Calculated properties

When Na2(SH)Br in P21/m is calculated with hybrid DFT (HSE06), the theoretical bandgap is 4.5 eV.
When PbSrTeO₆ in P312, #149 (+4.5% shear strain between [0001] and [11-20]) is calculated with HLE17, the theoretical bandgap is 2.3 eV.
When Gd₂PIBr in P3m1, #156 is calculated with hybrid DFT (HSE06), the theoretical bandgap is 0.0 eV.
We ran hybrid DFT (HSE06) on Mn(BF4)2 in C2/m and found that its theoretical bandgap is 7.3 eV.
When Ba4PbO5 in I4/m is calculated with rSCAN, the theoretical bandgap is 2.4 eV.
We ran hybrid DFT (HSE06) on SrB₂PtO₆ in R3̄, #148 and found that its theoretical bandgap is 4.1 eV.
When InHSe in P1̄, #2 is calculated with HSE06+D3(BJ), the theoretical bandgap is 2.2 eV.
When Cu₅Pt₆Pd in P2/m, #10 is calculated with DFT (r2SCAN), the theoretical bandgap is 0.0 eV.
We ran DFT (r2SCAN) on ZrY₂Si₂ in P4/mbm, #127 and found that its theoretical bandgap is 0.0 eV.
When KAg2SbSe4 in I-42m is calculated with hybrid DFT (HSE06), the theoretical bandgap is 0.7 eV.
Measurements on unstrained GaAs (zincblende, F-43m) find a band gap of 1.43 eV. When SC16 GaAs (-1.5% uniaxial strain along [111]) is calculated with DFT (PBEsol), the theoretical bandgap is 0.0 eV.
We ran DFT (r2SCAN) on a (001) film of ThC (about 8 Å thick) and found that its theoretical bandgap is 0.0 eV.
We ran DFT (r2SCAN) on Pt₄Nb₉Ge in I4/mcm, #140 and found that its theoretical bandgap is 0.0 eV.
We ran hybrid DFT (HSE06) on C₁₀H₁₈Cl₃N₂O₅Tb in P1̄, #2 (remark: 4f levels left out) and found that its theoretical bandgap is 3.9 eV.
We ran hybrid DFT (HSE06) on a random alloy of CuxAg1−xGaTe2 (x = 0.75) in I-42d, No. 122 and found that its theoretical bandgap is 1.3 eV.
As measured, SiO2 (quartz, P3121) has a band gap of 9.0 eV (approximate). When SiO2 in P21 is calculated with hybrid DFT (HSE06), the theoretical bandgap is 7.5 eV.
Experimentally, HoN (Fm-3m) has a smallest direct gap of 1.48 eV (film, optical spectroscopy). When HoN in Fm-3m is calculated with hybrid DFT (HSE06) (remark: 4f levels left out), the theoretical bandgap is 0.9 eV.
When NiZr₃As₂ in Pnma, #62 is calculated with DFT (r2SCAN), the theoretical bandgap is 0.0 eV.
We ran DFT (r2SCAN) on SnLi₂I₄ in P1, #1 (P1 order with 62% unlike pairs) and found that its theoretical bandgap is 2.2 eV.
When RbK2Bi in Fm-3m is calculated with hybrid DFT (HSE06), the theoretical bandgap is 0.8 eV.
When Ba2Ag5Hg in Cmcm is calculated with r2SCAN+rVV10, the theoretical bandgap is 0.0 eV.
We ran r2SCAN+rVV10 on GaSi₂Te₆ in C2/c, #15 and found that its theoretical bandgap is 0.0 eV.
When Zr2Sn in I4/mcm is calculated with r2SCAN+rVV10, the theoretical bandgap is 0.0 eV.
When Co₅Mo in Cmmm, #65 (+1.5% biaxial strain in the (100) plane) is calculated with DFT (PBEsol), the theoretical bandgap is 0.0 eV.